Computed values

Q: What does hybrid DFT (HSE06) give for Nb3Ti2Mo (Amm2, #38) (on the lattice of Nb3W2Mo)?
A: The calculated band gap is 0.00 eV.

Q: What does DFT-PBEsol give for TiNbCo3Al3 (Pmm2) (on the lattice of TiNbRu3Al3)?
A: The calculated band gap is 0.00 eV.

Q: What does DFT (r2SCAN) give for the (11-20) surface of PtPd5 (P-6m2) (6.8 Å film)?
A: The calculated band gap is 0.00 eV.

Q: What does hybrid DFT (HSE06) give for Li2Ba2O3 (I4/mmm, #139)?
A: The calculated band gap is 3.40 eV.

Q: What does hybrid DFT (HSE06) give for NaPuO(AsO4) (C2/c)?
A: The calculated band gap is 2.84 eV.

Q: What does HLE16 give for MgCdSi2P4 (I-4)?
A: The calculated band gap is 2.50 eV.

Task: estimate the DD-PBE0 result for ZnHgO2 (C2/c, #15).
Answer: calculated band gap 2.27 eV

Q: What does hybrid DFT (HSE06) give for Li24Hf12AsN23 (P31m)?
A: The calculated band gap is 2.44 eV.

Task: estimate the rMS-RPBEl result for Ba4Au4AsPBi2 (P-6m2, #187).
Answer: calculated band gap 0.00 eV

Task: estimate the r2SCAN+rVV10 result for Co2IrBi (P21/m).
Answer: calculated band gap 0.00 eV

Task: estimate the hybrid DFT (HSE06) result for BaV2SiO8 (C2/m).
Answer: calculated band gap 4.58 eV

Task: estimate the DFT-PBEsol result for ZrV2B2 (I4/mmm, #139).
Answer: calculated band gap 0.00 eV

Task: estimate the hybrid DFT (HSE06) result for Ge3Bi2Te6 (R3m) (at 2 GPa).
Answer: calculated band gap 0.00 eV
When Ge3Bi2Te6 (R-3m) at ambient pressure is measured, the band gap is 0.24 eV (0 K, intrinsic conductivity against temperature).

Q: What does DFT (r2SCAN) give for NaLiThS3 (P21/m, #11)?
A: The calculated band gap is 2.79 eV.

Q: What does evGW0@PBEsol give for SrWO4 (I41/amd, #141)?
A: The calculated band gap is 7.44 eV.

Task: estimate the hybrid DFT (HSE06) result for BaIn2Te4 (P4/nbm, #125).
Answer: calculated band gap 1.49 eV